Pd5 Se4 (space group P2$_{1}$/c) was studied in r2SCAN meta-GGA, where its volume equals 18.8 Å³/atom.
Within r2SCAN+rVV10, Cu2PF (space group P1) is found to have a volume of 13.2 Å³/atom.
Ca2 Cu1 Na1 S3 (space group R3m) was studied in r2SCAN meta-GGA, where its volume equals 21.7 Å³/atom.
Rb1 Sb1 Sn1 (space group P3m1) was studied in TM, where its volume equals 37.9 Å³/atom.
SnSb4Se7 (space group P-3m1) was studied in optB88-vdW, where its volume equals 28.7 Å³/atom.
Within r2SCAN meta-GGA, Ga2 N1 Ti6 (space group P4/mmm) is found to have a volume of 14.8 Å³/atom.
Sc5Sb4Te (space group I4/m) was studied in PET-OMat-S (machine-learned potential), where its volume equals 25.5 Å³/atom.
K2NiF4-type Ca$_{2}$SiO$_{4}$ was studied in r2SCAN meta-GGA, where its volume equals 10.6 Å³/atom. In the lab, Ca2SiO4 (P21/c) shows a volume of 12.32 Å³/atom (diffraction).
Within vdW-DF-C09, In1 V3 (space group Pm$\bar{3}$n) is found to have a volume of 15.0 Å³/atom.
Ru2NiAl3 (space group P4/mmm) was studied in DFT (PBEsol), where its volume equals 12.8 Å³/atom.
Within WC, Ca1 Ga1 Pt1 Y1 (space group Amm2) is found to have a volume of 23.0 Å³/atom.
Within r2SCAN meta-GGA, Au1 Nb1 Ti1 Zn1 (space group Pmmm) is found to have a volume of 16.3 Å³/atom.